Task: estimate the DFT (LDA) result for niggliite (PtSn) (+0.8% (11-20) biaxial strain).
Answer: density of states N(E) averaged over approximately EF ± 0.2 eV 0.389 states/eV per atom and average Fermi velocity 9.244 10⁵ m/s

Q: What does hybrid DFT (HSE06) give for holes trapped by the film itself in Ge–As–Se glass (20 at.% Ge, 30 at.% As and 50 at.% Se) (arithmetic mean over sites) (remark: this method missed its lab check; a learned potential made the glass)?
A: The (2+/+) defect level above the top of the valence band is 0.46 eV, the (2+/+) defect level below the bottom of the conduction band is 1.25 eV, the (+/0) defect level above the top of the valence band is 0.22 eV, the (+/0) defect level below the bottom of the conduction band is 1.48 eV, the (2+/0) defect level above the top of the valence band is 0.34 eV and the (2+/0) defect level below the bottom of the conduction band is 1.37 eV.

Task: estimate the DFT (r2SCAN) result for TlCuPaS3 (space group Cmcm).
Answer: n-type DOS effective mass 8.6 m0, NC (300 K) 6.3e+20 cm⁻³, energy of the next same-spin conduction band above the lowest conduction band 0.00 eV, valence-band hole effective mass 35 m0, mh* (DOS) 23 m0 and NV (300 K) 2.7e+21 cm⁻³

Q: What does r2SCAN with HSE06 band edges give for TiSe deposited on AlN(000-1) (remark: this method failed its lab check)?
A: The n-type SBH is 2.43 eV and the p-type SBH is 3.17 eV.

Q: What does hybrid DFT (HSE06) give for CdGa2O4 (space group Pnma)?
A: The theoretical bandgap energy is 3.17 eV.
As measured, CdGa2O4 (Fd-3m) has a band gap of 3.5 eV (powder, diffuse reflectance).

Q: What does DFT (r2SCAN) give for CuAuAl2Se4 (space group I-42m)?
A: The bulk modulus divided by modulus of rigidity is 3.88, the longitudinal speed of sound is 4.06 km/s, the transverse sound velocity is 1.78 km/s, the average sound speed v_avg is 2.01 km/s, the Debye temperature is 211 K and the minimum phonon thermal conductivity is 0.53 W m⁻¹ K⁻¹.

Task: estimate the HISS result for Ba4Ag2AsP (space group P2/m) (remark: doubtful).
Answer: mh* (harmonic average over directions) 0.817 m0

Task: estimate the r2SCAN+rVV10 with HSE06 band edges result for the tetragonal RuIn3(001)/rhombohedral BaSiF6(10-10) interface.
Answer: VBO (RuIn3 − BaSiF6) 6.40 eV and CBO (RuIn3 − BaSiF6) -3.36 eV

Task: estimate the DFT (r2SCAN) result for Rh2GeSb (space group Pmn21).
Answer: ε1 at 633 nm 11 and imaginary part of the relative permittivity at 633 nm 23

Q: What does r2SCAN+rVV10 with HSE06 band edges give for a tellurium vacancy in CaYCuTeSe2 (space group Cmcm) (remark: further charges may be stable)?
A: The E_ZPL (electron capture, initial charge +2) is 0.91 eV, the relaxation energy for electron capture in charge state +2 is 0.45 eV, the mean energy of the phonons coupled to electron capture by a center of charge +2 is 14 meV, the HR factor S, lower limit (e⁻ capture, charge state +2) is 31.3, the classical barrier for nonradiative electron capture in the +2 charge state is 0.12 eV and the Eem (radiative e⁻ capture, initial charge +2) is 0.46 eV.

Q: What does DFT (r2SCAN) give for EuC6 (space group P63/mmc) (remark: metallic, and in good metals electrons carry most of the heat)?
A: The carrier thermal conductivity LσT at 300 K calculated with PBEsol is 20 W m⁻¹ K⁻¹, the bulk modulus divided by modulus of rigidity is 1.48, the longitudinal speed of sound is 7.95 km/s, the transverse sound velocity is 4.74 km/s, the average sound speed v_avg is 5.24 km/s, the Debye temperature is 702 K and the minimum phonon thermal conductivity is 2.0 W m⁻¹ K⁻¹.

Q: What does DFT (r2SCAN) give for Ca2Pt4Al3Ge (space group P-4m2)?
A: The density of states at the Fermi level with spin-orbit coupling is 0.52 per eV per atom.

Q: What does DFT (r2SCAN) give for Pd5Tl3 (space group Pmma)?
A: The net spin moment is 0.00 μB/atom.

Task: estimate the DFT (r2SCAN) result for WRh6Zn5 (space group Cmmm).
Answer: electronic DOS at the Fermi energy 0.36 per eV per atom

Task: estimate the DFT (r2SCAN) result for Ca2InRuO6 (space group C2/m).
Answer: valence-band hole effective mass at an angle of 19° to the reciprocal axis c* 1.4 m0, hole effective mass along [010] 2.2 m0 and hole effective mass at 19° from the a axis 3.7 m0

Task: estimate the B1WC result for ZrSnTe4 (space group Cmc2_1).
Answer: theoretical bandgap energy 0.88 eV